211 MAX phase Ti2AlC: theory against experiment

Heat capacity at 300 K: calculated: PBEsol, quasi-harmonic to first order, at constant pressure, with the electrons' part, if any 79.2 J/(K mol Ti2AlC); r²SCAN 79.6 J/(K mol Ti2AlC); a learned potential, quasi-harmonic to first order, at constant pressure, on a structure that the potential relaxed and DFT didn't 78.4 J/(K mol Ti2AlC) | lab: 78 J/(mol K) (heat capacity, ceramic, 298 K)
Debye temperature: calculated: BEEF-vdW 730 K; OFR2 747 K; revPBE+D3 768 K; GGA-PBEsol 742 K; LDA 750 K; SCAN 754 K; vdW-DF-cx 739 K; r²SCAN 754 K; GGA-PBE 725 K; HSE 772.9 K; r2SCAN+rVV10 759 K; PBE+D3 752 K; rVV10 725 K; PBE0 756 K | lab: 741 K (polycrystal, from elastic constants, resonant ultrasound spectroscopy); 732 K (polycrystal, from elastic constants, ultrasonic speeds of sound); 746 K (211 MAX phase, calorimetric); 619 K (polycrystal, calorimetric, low-temperature heat capacity)
Longitudinal speed of sound: calculated: revTPSS 8.71 km/s; RPBE 8.41 km/s; vdW-DF2 8.21 km/s; GGA-PBEsol 8.63 km/s; GGA-PBE 8.5 km/s; MS2 8.81 km/s; r²SCAN 8.78 km/s; OFR2 8.71 km/s; r2SCAN+D4 8.83 km/s; AM05 8.66 km/s; BLYP 8.17 km/s; HSE 8.94 km/s; PBE+D3 8.7 km/s; LDA 8.69 km/s | lab: 8.525 km/s (polycrystal, ultrasonic speeds of sound); 8500 m/s, or 8.5 km/s (211 MAX phase); 8.59 km/s (polycrystal, resonant ultrasound spectroscopy); 8.53 km/s (by ultrasonic pulse echo, on a polycrystal)
Thermal expansion at 300 K: calculated: r²SCAN 6.8 10⁻⁶/K; GGA-PBEsol 7 10⁻⁶/K; PBEsol, quasi-harmonic to first order 6.8 10⁻⁶/K; a learned potential, quasi-harmonic to first order, on a structure that the potential relaxed and DFT didn't 6.9 10⁻⁶/K | lab: 8.7 10⁻⁶/K; 8.1 10⁻⁶/K (average over a and c axes, X-ray diffraction)
Density: calculated: r2SCAN+rVV10 4.06 g/cm³; GGA-PBE 3.999 g/cm³; r²SCAN 4.04 g/cm³; GGA-PBEsol 4.107 g/cm³ | lab: 4.11 g/cm³; 4.1 g/cm³ (211 MAX phase)
Bulk modulus: calculated: r2SCAN+D4 149 GPa; GGA-PBEsol 146 GPa; BEEF-vdW 140 GPa; GGA-PBE 137 GPa; optB88-vdW 138 GPa; r2SCAN+D3 152 GPa; LDA 153 GPa; HSE 152 GPa; LAK 148 GPa; PBE0 153 GPa; vdW-DF3-opt2 142 GPa; r²SCAN 147 GPa; HSEsol 158 GPa; rev-vdW-DF2 141 GPa | lab: 139.6 GPa (300 K, resonant ultrasound spectroscopy); 144 GPa (MAX phase)
Poisson's ratio: calculated: r2SCAN+D3 0.172; GGA-PBE 0.176; r2SCANh 0.171; vdW-DF3-opt2 0.178; HSEsol 0.168; OFR2 0.176; LDA 0.182; GGA-PBEsol 0.175; revTPSS 0.174; PBE+D3 0.175; BLYP 0.178; r²SCAN 0.17; PBE0 0.181; AM05 0.176 | lab: 0.19
Transverse speed of sound: calculated: vdW-DF2 5.15 km/s; GGA-PBE 5.33 km/s; LDA 5.42 km/s; GGA-PBEsol 5.41 km/s; AM05 5.43 km/s; r²SCAN 5.53 km/s; revTPSS 5.47 km/s; optB88-vdW 5.29 km/s; optB86b-vdW 5.36 km/s; r2SCAN+rVV10 5.55 km/s; BEEF-vdW 5.36 km/s; rev-vdW-DF2 5.35 km/s; vdW-DF3-opt2 5.36 km/s; HSE 5.644 km/s | lab: 5.423 km/s (polycrystal, resonant ultrasound spectroscopy)
Band gap: calculated: HISS 0.00 eV; MS2 0.00 eV; SCAN 0.00 eV; r2SCAN+rVV10 0.00 eV; r2SCAN+SOC 0.00 eV; LDA (VWN) 0.00 eV; LDA 0.00 eV; GGA-PBE 0.00 eV; GGA-PBEsol 0.00 eV; HSE 0.00 eV; MS-PBEl 0.00 eV; vdW-DF-cx 0.00 eV; r²SCAN 0.00 eV; rMS-RPBEl 0.00 eV | lab: 0 eV (MAX phase, a metal, no gap)
Lattice constant c: calculated: MS2 13.66 Å; r2SCANh 13.68 Å; vdW-DF2 13.81 Å; RPBE 13.85 Å; r²SCAN 13.72 Å; LDA 13.51 Å; GGA-PBE 13.74 Å; HSE06+D3 13.44 Å; SCAN 13.66 Å; vdW-DF3-opt2 13.64 Å; PBE0 13.66 Å; revTPSS 13.66 Å; HSE 13.67 Å; GGA-PBEsol 13.64 Å | lab: 13.649 Å (polycrystal); 13.623 Å; 13.6 Å (powder, XRD)